Calculated properties

With PBEsol+DMFT, we obtain for Co2ZnGa [I4/mmm] an electronic heat capacity coefficient γ of 38.792 mJ/(mol K²).
Calculations on Pt2Pd4La2Ge [I4/mmm] with DFT-r2SCAN yield an energy above hull of 38 meV/atom, a cohesive energy of 5.27 eV/atom, a states at Fermi level of 0.34 per eV per atom, an unenhanced Sommerfeld coefficient of 7.20 mJ/(mol K²), a density of 11.14 g/cm³ and a formation energy with spin-orbit coupling of -0.861 eV/atom.
Calculations on AuAg5Ti2 [Cmmm] with PBEsol+DMFT yield an electronic heat capacity coefficient γ of 39.064 mJ/(mol K²).
With PBEsol+DMFT, we obtain for VSnS4 [R3m] an electronic heat capacity coefficient γ of 22.116 mJ/(mol K²).
With DFT-r2SCAN, we obtain for bismuth magnesium titanate (Bi2MgTiO6) [P1] an isochoric heat capacity (50 K) of 44 J/(mol K), an isochoric heat capacity (100 K) of 90 J/(mol K), an isochoric heat capacity (200 K) of 159 J/(mol K), an isochoric heat capacity (298 K) of 196 J/(mol K), an isochoric heat capacity (600 K) of 233 J/(mol K) and an isochoric heat capacity (1000 K) of 243 J/(mol K).
Calculations on AlPt6Nb [P4/mmm] with DFT-r2SCAN yield an energy above hull of 8 meV/atom, a cohesive energy of 6.24 eV/atom, a states at Fermi level of 0.21 per eV per atom, an unenhanced Sommerfeld coefficient of 4.00 mJ/(mol K²), a density of 17.59 g/cm³ and a formation energy with spin-orbit coupling of -0.704 eV/atom.
Calculations on Pd2MgSrSi2 [P-3m1] with DFT-r2SCAN yield an energy above hull of 14 meV/atom, a cohesive energy of 4.20 eV/atom, a states at Fermi level of 0.39 per eV per atom, an unenhanced Sommerfeld coefficient of 5.46 mJ/(mol K²) and a density of 5.43 g/cm³.
With DFT-r2SCAN, we obtain for RhF3 [R-3c] a mean linear thermal expansion coefficient at 300 K of 10.98 10⁻⁶/K, a mean Grüneisen parameter at 300 K of 0.802, a heat capacity at constant pressure at 300 K of 79.40 J/(mol K) and an entropy at 298.15 K of 79.28 J/(mol K).
Calculations on Sn2Au15Ca2 [R-3m] with DFT-r2SCAN yield an energy above hull of 35 meV/atom, a cohesive energy of 3.54 eV/atom, a states at Fermi level of 0.33 per eV per atom, an unenhanced Sommerfeld coefficient of 14.8 mJ/(mol K²), a density of 14.14 g/cm³ and a formation energy with spin-orbit coupling of -0.283 eV/atom.
Calculations on Co3HfSc2 [P4/mmm] with DFT-r2SCAN yield an energy above hull of 0.0 meV/atom, a cohesive energy of 5.12 eV/atom, a states at Fermi level of 0.35 per eV per atom, an unenhanced Sommerfeld coefficient of 4.98 mJ/(mol K²), a density of 7.88 g/cm³ and a formation energy with spin-orbit coupling of -0.363 eV/atom.
With PBEsol+DMFT, we obtain for Fe3MnHf4 [P4/mmm] an electronic heat capacity coefficient γ of 19.880 mJ/(mol K²).
With DFT-r2SCAN, we obtain for Mo2Co21B6 [Fm-3m] an energy above hull of 31 meV/atom, a cohesive energy of 5.22 eV/atom, a states at Fermi level of 0.76 per eV per atom, an unenhanced Sommerfeld coefficient of 51.9 mJ/(mol K²) and a density of 8.81 g/cm³.
With DFT-PBEsol, we obtain for ZrHfC2 [P4/mmm] an entropy at 298.15 K of 71.56 J/(mol K).
Calculations on NiInSb [F-43m] with DFT-PBEsol yield a lowest optical phonon at the zone centre (negative if imaginary) of 142.8 cm⁻¹, a mean linear thermal expansion coefficient at 300 K of 14.48 10⁻⁶/K, a mean Grüneisen parameter at 300 K of 2.042, a heat capacity at constant pressure at 300 K of 75.06 J/(mol K) and an entropy at 298.15 K of 118.05 J/(mol K).
With DFT-r2SCAN, we obtain for Tc3GdBa4O12 [C2/m] an energy above hull of 24 meV/atom, a cohesive energy of 5.86 eV/atom, a states at Fermi level of 0.20 per eV per atom, an unenhanced Sommerfeld coefficient of 9.6 mJ/(mol K²) and a density of 6.62 g/cm³.
With DFT-r2SCAN, we obtain for NiMn2Zr3 [P4/mmm] an energy above hull of 109 meV/atom, a cohesive energy of 4.83 eV/atom, a states at Fermi level of 0.61 per eV per atom, an unenhanced Sommerfeld coefficient of 8.58 mJ/(mol K²) and a density of 6.80 g/cm³.
With DFT-r2SCAN, we obtain for MnTiGe [Pnma] an energy above hull of 30 meV/atom, a cohesive energy of 4.48 eV/atom, a states at Fermi level of 0.22 per eV per atom, an unenhanced Sommerfeld coefficient of 1.56 mJ/(mol K²) and a density of 6.42 g/cm³.
With DFT-r2SCAN, we obtain for Al5Cu7Ti [Imm2] an energy above hull of 33 meV/atom, a cohesive energy of 4.10 eV/atom, a states at Fermi level of 0.31 per eV per atom, an unenhanced Sommerfeld coefficient of 9.6 mJ/(mol K²) and a density of 6.05 g/cm³.
Calculations on melt-quenched amorphous Sb52Te14Se21S13 with r2SCAN+rVV10 (remark: a learned potential made the glass) yield a vibrational entropy at 300 K of 5.48 k_B per atom and a zero-point energy of 21.7 meV/atom.
Calculations on SrRuO3 [Pnma] with DFT-r2SCAN yield an energy above hull of 0.0 meV/atom, a cohesive energy of 5.37 eV/atom, a states at Fermi level of 0.24 per eV per atom, an unenhanced Sommerfeld coefficient of 2.85 mJ/(mol K²) and a density of 6.48 g/cm³. Experiment gives it a Sommerfeld coefficient of 30 mJ/(mol K²) (from 1 to 7 K, by relaxation calorimetry, on a polycrystal) and a density of 6518 kg/m³ (orthorhombic perovskite).
Calculations on Sc3Ni6Ge2 [Im-3m] with DFT-r2SCAN yield an energy above hull of 20 meV/atom, a cohesive energy of 4.94 eV/atom, a states at Fermi level of 0.53 per eV per atom, an unenhanced Sommerfeld coefficient of 13.6 mJ/(mol K²) and a density of 6.82 g/cm³.
Calculations on Sr2ScTeO6 [R-3] with DFT-r2SCAN yield an energy above hull of 115 meV/atom, a cohesive energy of 5.35 eV/atom, a states at Fermi level of 0.30 per eV per atom, an unenhanced Sommerfeld coefficient of 7.1 mJ/(mol K²), a density of 5.44 g/cm³ and a formation energy with spin-orbit coupling of -2.650 eV/atom.
With DFT-r2SCAN, we obtain for Cu5SrSi2 [Immm] an energy above hull of 75 meV/atom, a cohesive energy of 4.00 eV/atom, a states at Fermi level of 0.36 per eV per atom, an unenhanced Sommerfeld coefficient of 6.72 mJ/(mol K²) and a density of 6.15 g/cm³.
With PBEsol+DMFT, we obtain for the (100) WVAsP surface [Pmn21] (9.8 Å film) an electronic heat capacity coefficient γ of 8.220 mJ/(mol K²).
Calculations on CoIrSi [P4/nmm] with PBEsol+DMFT yield an electronic heat capacity coefficient γ of 10.815 mJ/(mol K²).
Calculations on HfNiP [P63/mmc] with PBEsol+DMFT yield an electronic heat capacity coefficient γ of 4.566 mJ/(mol K²).
With DFT-r2SCAN, we obtain for Pt12Fe3W [P4/mmm] an energy above hull of 17 meV/atom, a cohesive energy of 5.91 eV/atom, a states at Fermi level of 0.63 per eV per atom, an unenhanced Sommerfeld coefficient of 23.8 mJ/(mol K²), a density of 18.83 g/cm³ and a formation energy with spin-orbit coupling of -0.263 eV/atom.
With DFT-r2SCAN, we obtain for Er2AlSi2 [Immm] an energy above hull of 0.0 meV/atom, a states at Fermi level of 0.45 per eV per atom, an unenhanced Sommerfeld coefficient of 5.35 mJ/(mol K²) and a density of 7.06 g/cm³.
Calculations on TiYP [Pnma] with DFT-r2SCAN yield an energy above hull of 66 meV/atom, a cohesive energy of 5.25 eV/atom, a states at Fermi level of 0.13 per eV per atom, an unenhanced Sommerfeld coefficient of 0.93 mJ/(mol K²) and a density of 4.88 g/cm³.
With DFT-r2SCAN, we obtain for NiYGe [Imm2] an energy above hull of 8 meV/atom, a cohesive energy of 5.04 eV/atom, a states at Fermi level of 0.42 per eV per atom, an unenhanced Sommerfeld coefficient of 2.97 mJ/(mol K²) and a density of 6.90 g/cm³.
With DFT-r2SCAN, we obtain for SnMnLi2S4 [Pna21] an isochoric heat capacity (50 K) of 43.2 J/(mol K), an isochoric heat capacity (100 K) of 92.8 J/(mol K), an isochoric heat capacity (200 K) of 153.6 J/(mol K), an isochoric heat capacity (298 K) of 176.0 J/(mol K), an isochoric heat capacity (600 K) of 193.6 J/(mol K) and an isochoric heat capacity (1000 K) of 197.6 J/(mol K).
With DFT-r2SCAN, we obtain for PdAgAuSn2 [P4/nmm] an energy above hull of 115 meV/atom, a cohesive energy of 3.53 eV/atom, a states at Fermi level of 0.34 per eV per atom, an unenhanced Sommerfeld coefficient of 4.00 mJ/(mol K²), a density of 10.67 g/cm³ and a formation energy with spin-orbit coupling of -0.147 eV/atom.